BEEF-vdW gives YbSnSb (Cmcm) a formation energy of -0.53 eV per atom.
GGA-PBE predicts that hexagonal DyNi4C (#191) has a volume of 12.2 Å³ per atom.
GGA-PBE predicts that orthorhombic TiWB<sub>2</sub> (Amm2) has a bulk modulus of 282 GPa.
r2SCAN, averaged at 300 K predicts that triclinic H<sub>3</sub>Br<sub>4</sub>O<sub>2</sub>Cl (P1) has a mean hole mass of 3.79 mₑ.
r2SCAN+U+rVV10 gives monoclinic KMnCl<sub>4</sub> (P2<sub>1</sub>/c) a magnetic moment of 0.67 μB per atom.
DFT-LDA predicts that Heusler ScNi2Sn (Fm-3m) has a volume of 14.2 Å³ per atom. Experimentally, it has a volume of 15.10 Å³/atom (diffraction).
GGA-PBE predicts that silicon-site aluminum (Al<sub>Si</sub>) in low quartz (silica) (1-in-9 replacement) has a substitution energy of 2.26 eV.
GGA-PBE predicts that rhombohedral Pb<sub>2</sub>Sb<sub>4</sub>Te<sub>2</sub>Se<sub>3</sub> (R-3m) has a volume of 31.3 Å³ per atom.
GGA-PBEsol predicts that tetragonal Pt<sub>5</sub>AlP (P4/mmm) has a density of states within about 0.2 eV of the Fermi level of 0.139 states/eV per atom, a shear modulus (Hill average) of 85.49 GPa, a Young's modulus (Hill average) of 230.2 GPa, an elastic constant C11 of 336.9 GPa, an elastic constant C12 of 236.5 GPa and an elastic constant C13 of 178.1 GPa.
GGA-PBE predicts that W9P (P4/nmm) has a density of 17.77 g/cm³, an energy above competing phases of 37 meV/atom, a cohesive energy of 7.95 eV/atom and a states at Fermi level of 0.47 per eV per atom.
r2SCAN+rVV10 predicts that β-zirconium nitride bromide has a density of 5.48 g/cm³, an energy above competing phases of -190 meV/atom and a cohesive energy of 6.03 eV/atom.
r2SCAN+rVV10 predicts that orthorhombic Pb<sub>2</sub>I<sub>3</sub>Br (Pmn2<sub>1</sub>) has a magnetic moment of 0.00 μB per atom.